{"formula": "rock-salt HfN", "sg": "Fm-3m", "xc": "HSE06+D3", "cell volume per atom [Å3/atom]": 11.2, "experiment": "volume = 11.53 Å³/atom (diffraction)"}
{"formula": "TiAg3Au6", "sg": "P21/m", "xc": "DFT (r2SCAN)", "shortest Ti–Au distance [Å]": 2.80, "shortest Ag–Au distance [Å]": 2.85, "nearest-neighbour Au–Au distance [Å]": 2.85}
{"formula": "BaIr2Sn2", "sg": "I4/mmm", "xc": "DFT (PBEsol)", "minimum optical phonon frequency ω_min at the Γ point (imaginary modes negative) [cm^-1]": 73.27}
{"formula": "Y2CoIn", "sg": "P4/mmm", "xc": "DFT (r2SCAN)", "remark": "metallic, and in good metals electrons carry most of the heat", "bulk modulus divided by modulus of rigidity": 1.61, "compressional wave velocity [km s⁻¹]": 4.45, "transverse elastic wave velocity vt [km s⁻¹]": 2.59, "vm [km s⁻¹]": 2.88, "θD [K]": 300, "κ_min [W/(m K)]": 0.66}
{"formula": "ScNiCu2", "sg": "I-4m2", "xc": "DFT (r2SCAN)", "electron occupation of the 3d subshell per scandium atom": 2.1, "normalized first moment of the occupied Sc 3d projected density of states about EF [eV]": -2.60, "electron occupation of the 3d subshell per nickel atom": 8.9, "normalized first moment of the occupied Ni 3d projected density of states about EF [eV]": -1.78, "electron occupation of the 3d subshell per copper atom": 9.7, "normalized first moment of the occupied Cu 3d projected density of states about EF [eV]": -3.51}
{"formula": "Rb2NaLiTe2", "sg": "Ibam", "xc": "r2SCAN with spin–orbit coupling", "SOC-induced valence-band spin splitting [meV]": 0.00, "valence-band spin-splitting coefficient α [eV Å]": 0.00, "SOC-induced conduction-band spin splitting [meV]": 0.00, "conduction-band spin-splitting constant α [eV Å]": 0.00}
{"formula": "Cu4Ni2SiGeO10", "sg": "Cm", "xc": "DFT (r2SCAN)", "maximum local spin moment [μ_B]": 1.695, "Cu2NiSiO5–Cu2NiGeO5 mixing energy (C2/m endmembers as reference) [meV per atom]": 1.513}
{"formula": "GaAl(BO3)2", "sg": "R-3", "case": "conduction-band electrons", "xc": "r2SCAN with spin–orbit coupling", "S (300 K, doping 1e+18 cm⁻³) [μV/K]": -524, "S (300 K, doping 1e+19 cm⁻³) [μV/K]": -328, "S (300 K, doping 1e+20 cm⁻³) [μV/K]": -147, "S (300 K, doping 1e+21 cm⁻³) [μV/K]": -36}
{"formula": "HfTiO4", "sg": "P2/c", "xc": "DFT (r2SCAN)", "valence-band separation Ev1 − Ev2 [eV]": 0.00}
{"formula": "Ru2BrCl5", "sg": "Pmmn", "xc": "r2SCAN+rVV10", "Br quadrupolar coupling constant CQ (absolute value) [MHz]": 288, "Br NQR frequency ν_NQR (highest line) [MHz]": 147}
{"formula": "SrNiIn4", "sg": "Cmcm", "xc": "r2SCAN+rVV10", "elongation ratio of the Wulff shape": 1.01, "ECS flatness": 1, "relative area of the most exposed facet family in the Wulff construction [%]": 32, "weighted surface energy of the Wulff shape [J/m^2]": 0.98, "energy of formation for a particle 5 nanometres in size [eV/atom]": -0.228, "sphericity of the equilibrium crystal shape": 0.96}
{"formula": "BaxCa1−xMoO4 (x = 0.5)", "sg": "I41/a", "case": "disordered solid solution", "xc": "DFT (r2SCAN)", "mixing enthalpy ΔH_mix [meV per atom]": 24.4, "regular-solution interaction parameter [eV per shared site]": 0.584, "ρ_calc [g/cm³]": 4.64, "volume in excess of the Vegard's law prediction [%]": 0.4}
{"formula": "Hf2Al", "sg": "I4/mcm", "case": "(100) facet, 16.9 Å film", "xc": "hybrid DFT (HSE06)", "computed band gap Eg [eV]": 0.00}
{"formula": "Ga(010)–ZrO2(100) (polar orthorhombic hafnia structure) interface", "xc": "r2SCAN+rVV10", "remark": "this method failed a lab check: a work of adhesion's change between two substrates", "interface separation energy [J/m^2]": 0.850, "work of adhesion Wad (at most 2γ_metal) [J/m^2]": 0.855, "equilibrium contact angle [°]": 111}
{"formula": "Dy6MgSc2HfS14", "sg": "P2/m", "case": "compare: mixture", "xc": "RPBE", "remark": "4f levels left out", "RPBE band gap [eV]": 0.00}
{"formula": "SrCaYBiO6", "sg": "P-1", "xc": "DFT (r2SCAN)", "shear modulus G [GPa]": 68, "Young's modulus [GPa]": 175}
{"formula": "Ba2Au4InBi3", "sg": "P-4m2", "xc": "r2SCAN+rVV10", "CIE 1976 lightness": 78, "a*": -3, "CIELAB b*": 5, "chroma C*": 6}
{"formula": "FeSc2SnO6", "sg": "P1", "xc": "r2SCAN+U", "electron density-of-states effective mass [mₑ]": 0.53, "conduction band effective density of states Nc at 300 K [cm⁻³]": 9.8e+18, "CB1–CB2 separation within the CBM spin channel [eV]": 0.87, "effective mass of holes [mₑ]": 49, "valence band DOS mass [mₑ]": 24, "effective density of states at the valence band edge at 300 K [cm⁻³]": 3e+21}
{"formula": "YBiO3", "sg": "Pnma", "case": "vacancy on the Y sublattice, in the growth that favours it most", "xc": "r2SCAN with HSE06 band edges", "formation energy E_f of the defect with charge -3 for a Fermi level at the top of the valence band [eV]": 5.87}
{"formula": "FrKTe5", "sg": "Cm", "xc": "r2SCAN+rVV10", "Vzz at the Fr nucleus [×10²¹ V/m²]": -11.2, "EFG asymmetry parameter η at the Fr site": 0.20, "Vzz at the K nucleus [×10²¹ V/m²]": -0.67, "EFG asymmetry parameter η at the K site": 0.08, "K quadrupolar coupling constant CQ (absolute value) [MHz]": 0.973, "K NQR frequency ν_NQR (highest line) [MHz]": 0.487}
{"formula": "Ba2SrFe2O6", "sg": "I4/mmm", "case": "at 600 K", "xc": "r2SCAN+U", "intragranular κ_lat along the a axis (grain size 100 nm) [W/(m K)]": 2.8, "b-axis κph within one 100 nm crystallite [W/(m K)]": 2.8, "intragranular κ_lat along the c axis (grain size 100 nm) [W/(m K)]": 1.4}
{"formula": "Ag3AuIn8", "sg": "I4/m", "xc": "DFT (r2SCAN)", "remark": "doubtful", "DOS within ~0.4 eV of EF [states/eV per atom]": 0.343}
{"formula": "CrAsSiO", "sg": "Pmma", "xc": "PET-OMat-S (machine-learned potential)", "cell volume per atom [Å3/atom]": 15.5}
{"formula": "RhGeTe3", "sg": "R-3", "case": "substitutional As on the Te site", "xc": "r2SCAN+rVV10 with HSE06 band edges", "acceptor level (0/-) above Ev [eV]": 0.10, "acceptor level (0/-) below Ec [eV]": 0.50}